Simulation summary

| formula | space group | system | theory | remark | top optical phonon [cm⁻¹] | lab value |
|---|---|---|---|---|---|---|
| CaLaAgTe3 | P21/m | - | r2SCAN+rVV10 | without LO-TO splitting | 195 | - |
| tetragonal Ga2Zn2Y | I4/mmm | at 3 GPa | HSE | without LO-TO splitting | 273 | - |
| SbNS2Cl6 | Immm | at 0.5 GPa | r2SCAN+D3(BJ) | without LO-TO splitting | 1552 | - |
| tetragonal NiCo3 | I4/mmm | - | EAM (force field) | without LO-TO splitting | 316 | - |
| monoclinic Ga4MnO8 | C2/m | - | r2SCAN+U | without LO-TO splitting | 788 | - |
| C4Br6 | C2/m | - | DFT-LDA | without LO-TO splitting | 2258 | - |
| cubic InMg3N | Pm-3m | - | GGA-PBEsol | without LO-TO splitting | 432 | - |
| cubic AlLu | Pm-3m | -0.8% uniaxial strain along [001] | optB86b-vdW | without LO-TO splitting | 235 | - |
| Ca3AlN3 | P4/mmm | +1% uniaxial strain along [001] | PET-OMAD-S (machine-learned potential) | without LO-TO splitting | 976 | - |
| K3Nb3Si2O13 | P-62c | - | r²SCAN | has imaginary modes; without LO-TO splitting | 1131 | - |
| orthorhombic TiSiO4 (titanium orthosilicate) | Cmmm | - | GGA-PBEsol | without LO-TO splitting | 849 | - |
| orthorhombic Pt3Co | Cmmm | - | GGA-PBEsol | without LO-TO splitting | 223 | - |
| monoclinic lanthanum orthotantalate | - | - | HSE | without LO-TO splitting | 880 | highest zone-centre phonon = 832 cm⁻¹ (polycrystal, 97.5% dense, infrared reflectivity fit) |
| SrCaAl2Si2O8F2 | C2 | -1.5% biaxial strain in the (010) plane | GGA-PBEsol | without LO-TO splitting | 952 | - |
| hexagonal Ta2Mg4O9 | P6_3/m | - | r2SCAN+D3(BJ)-ATM | without LO-TO splitting | 844 | Ta2Mg4O9 (P-3c1): highest zone-centre phonon = 823 cm⁻¹ (powder, 84 K, Raman scattering) |
| C2Cl4N3P | Cmcm | at 4 GPa | rVV10 | without LO-TO splitting | 1501 | - |
| Y2CuZnAs2O2 | P-4m2 | - | MACE-MPA-0 (machine-learned potential) | without LO-TO splitting | 468 | - |
| trigonal TiLiTe2 | P-3m1 | on the lattice of LiScTe2 | GGA-PBEsol | without LO-TO splitting | 257 | - |
| triclinic Al2CaSi6O16 | P1 | - | r²SCAN | without LO-TO splitting | 1204 | - |
| orthorhombic CdZr3Rh2 | Fmmm | on the lattice of Rh2CdIn3 | r²SCAN | without LO-TO splitting | 241 | - |
| carbon dioxide-III | Cmce | at 4 GPa | BEEF-vdW | without LO-TO splitting | 2384 | CO2 (alpha-CO2 (cubic), Pa-3): highest zone-centre phonon = 2344 cm⁻¹ (film, 65 K, infrared transmission spectroscopy) |
| cubic NbBaO3 | - | - | r²SCAN | without LO-TO splitting | 523 | - |
| perovskite-type Rh3LaB | - | - | r²SCAN | without LO-TO splitting | 450 | - |
| tetragonal AlGa2BSb4 | P-42m | - | HSE | without LO-TO splitting | 490 | - |